Simulation summary

Formula & Space group & Case & Theory & Remark & Result & lab value \\
\hline
CuPt3Co2 & P4/mmm & - & DFT (r2SCAN) & - & ΔE_hull 1 meV per atom; E_coh per atom 5.22 eV atom⁻¹; electronic density of states at the Fermi level N(EF) 0.66 per eV per atom; unenhanced Sommerfeld coefficient γ 9.42 mJ/(mol K²); D_calc 15.86 g/cm³; E_form (SOC) -0.145 eV atom⁻¹ & - \\
Ga4Ag5Sr2 & Fmmm & - & DFT (r2SCAN) & - & ΔE_hull 74 meV per atom; E_coh per atom 2.92 eV atom⁻¹; electronic density of states at the Fermi level N(EF) 0.38 per eV per atom; unenhanced Sommerfeld coefficient γ 9.8 mJ/(mol K²); D_calc 6.89 g/cm³ & - \\
AlLu & Pm-3m & - & r²SCAN, harmonic & - & ratio of the frequencies just above and just below the lowest phonon gap in r2SCAN (1 for a gapless spectrum) 1.84; zero-point vibrational energy (ZPVE) from the r2SCAN meta-GGA 30.7 meV per atom; lattice vibrational entropy (r2SCAN, T = 298 K) 71.8 J/(mol K) & - \\
GaCoFeV & F-43m & - & PBEsol+DMFT & - & electronic specific-heat coefficient γ 28.128 mJ/(mol K²) & - \\
PdAuSn4 & P21/c & - & DFT (r2SCAN) & - & ΔE_hull 66 meV per atom; E_coh per atom 3.58 eV atom⁻¹; electronic density of states at the Fermi level N(EF) 0.40 per eV per atom; unenhanced Sommerfeld coefficient γ 5.64 mJ/(mol K²); D_calc 9.09 g/cm³; E_form (SOC) -0.157 eV atom⁻¹ & - \\
La4Bi2PTe & P2/m & - & r²SCAN+rVV10 & - & ΔE_hull 51 meV per atom; E_coh per atom 5.07 eV atom⁻¹; electronic density of states at the Fermi level N(EF) 0.31 per eV per atom; unenhanced Sommerfeld coefficient γ 5.84 mJ/(mol K²); D_calc 7.05 g/cm³; E_form (SOC) -1.554 eV atom⁻¹ & - \\
VZrSr2O6 & P-1 & - & r²SCAN+U & - & vibrational entropy at 50 K 15 J/(mol K); vibrational entropy at 100 K 59 J/(mol K); vibrational entropy at 200 K 150 J/(mol K); vibrational entropy at 298 K 224 J/(mol K); vibrational entropy at 600 K 379 J/(mol K); vibrational entropy at 1000 K 501 J/(mol K) & - \\
Ir3Ni3Nb2 & Pmmm & - & DFT (r2SCAN) & - & ΔE_hull 46 meV per atom; E_coh per atom 6.48 eV atom⁻¹; electronic density of states at the Fermi level N(EF) 0.41 per eV per atom; unenhanced Sommerfeld coefficient γ 7.84 mJ/(mol K²); D_calc 14.36 g/cm³; E_form (SOC) -0.450 eV atom⁻¹ & - \\
Mg2MnN2 & C2/m & - & DFT (r2SCAN) & - & CV at 50 K 8.0 J/(mol K); CV at 100 K 32.0 J/(mol K); CV at 200 K 73.0 J/(mol K); CV at 298 K 94.5 J/(mol K); CV at 600 K 115.5 J/(mol K); CV at 1000 K 121.5 J/(mol K) & - \\
ordered AlAs0.25Sb0.75 & P-4m2 & - & PET-OMAD-S (machine-learned potential) & - & lowest optical phonon frequency at Γ (imaginary shown as negative) 58.49 cm^-1; average linear thermal expansion coefficient at room temperature 2.423 ppm/K; Grüneisen parameter at room temperature 0.290; Cp(300 K) 45.36 J/(mol K); S_298.15 64.10 J/(mol K) & - \\
Ta6CoAs2 & P-62m & - & DFT (r2SCAN) & - & ΔE_hull 98 meV per atom; E_coh per atom 6.79 eV atom⁻¹; electronic density of states at the Fermi level N(EF) 0.79 per eV per atom; unenhanced Sommerfeld coefficient γ 16.83 mJ/(mol K²); D_calc 14.63 g/cm³; E_form (SOC) -0.329 eV atom⁻¹ & - \\
RuO2 (ruthenium dioxide) & P42/mnm & - & PBEsol+DMFT & - & electronic specific-heat coefficient γ 13.749 mJ/(mol K²) & Sommerfeld coefficient 5.13 mJ/(mol K²) (from 1.1 to 10 K, from the heat capacity, on a single crystal) \\
MnMoWNb & Imm2 & - & PBEsol+DMFT & - & electronic specific-heat coefficient γ 4.316 mJ/(mol K²) & - \\
Ag2SrSi2 & I4/mmm & - & DFT (r2SCAN) & - & vibrational entropy at 50 K 22.0 J/(mol K); vibrational entropy at 100 K 65.5 J/(mol K); vibrational entropy at 200 K 133.0 J/(mol K); vibrational entropy at 298 K 178.0 J/(mol K); vibrational entropy at 600 K 262.5 J/(mol K); vibrational entropy at 1000 K 325.5 J/(mol K) & - \\
non-crystalline Nb0.35Ti0.35Ta0.3O2.33 & - & - & r²SCAN+rVV10 & a learned potential made the glass & vibrational entropy at 300 K 2.29 k_B per atom; zero-point energy 72.8 meV per atom & - \\
NiPtRhOs & Pmmm & - & PBEsol+DMFT & - & electronic specific-heat coefficient γ 14.188 mJ/(mol K²) & - \\
amorphous Cu58Mo42 & - & - & DFT (r2SCAN) & a learned potential made the glass; the alloy has partly unmixed; some cells are partly ordered & vibrational entropy at 300 K 4.09 k_B per atom; zero-point energy 30.7 meV per atom & - \\
Li2CaSiO4 (lithium calcium silicate) & I-42m & - & DFT (r2SCAN) & - & vibrational entropy at 50 K 3.2 J/(mol K); vibrational entropy at 100 K 20.8 J/(mol K); vibrational entropy at 200 K 69.6 J/(mol K); vibrational entropy at 298 K 117.6 J/(mol K); vibrational entropy at 600 K 229.6 J/(mol K); vibrational entropy at 1000 K 324.0 J/(mol K) & - \\
non-crystalline C0.69N0.13Si0.11O0.07 (density 3.003 g/cm³) & - & - & r²SCAN+rVV10 & a learned potential made the glass; the glass is under strong stress; the alloy has partly unmixed & vibrational entropy at 300 K 0.767 k_B per atom; zero-point energy 152 meV per atom & - \\
Ta2CoSe6 & C2/m & - & PBEsol+DMFT & - & electronic specific-heat coefficient γ 64.386 mJ/(mol K²) & - \\
CoRhCaP2 & I-4m2 & - & PBEsol+DMFT & - & electronic specific-heat coefficient γ 11.570 mJ/(mol K²) & - \\
CuAgNa2Cl5 & Cmc21 & - & r²SCAN+U & - & ΔE_hull 77 meV per atom; electronic density of states at the Fermi level N(EF) 0.38 per eV per atom; unenhanced Sommerfeld coefficient γ 8.01 mJ/(mol K²); D_calc 3.14 g/cm³ & - \\
SnBaTe2F & P4/nmm & - & r²SCAN+rVV10 & - & ΔE_hull 55 meV per atom; E_coh per atom 4.08 eV atom⁻¹; electronic density of states at the Fermi level N(EF) 0.41 per eV per atom; unenhanced Sommerfeld coefficient γ 4.80 mJ/(mol K²); D_calc 6.05 g/cm³; E_form (SOC) -1.767 eV atom⁻¹ & - \\
D022 niobium trialuminide (100) surface (NbAl3) & - & d_slab = 3.8 Å & PBEsol+DMFT & - & electronic specific-heat coefficient γ 11.816 mJ/(mol K²) & - \\